Tables give the electron affinity of tellurium as 1.97 eV. Iodine's electron affinity is 3.06 eV. The electron affinity of xenon is not positive, as its atom forms no stable anion. The measured electron affinity of cesium is 0.47 eV. Tables give the electron affinity of barium as 0.14 eV. What is the electron affinity of lanthanum? It is 0.56 eV.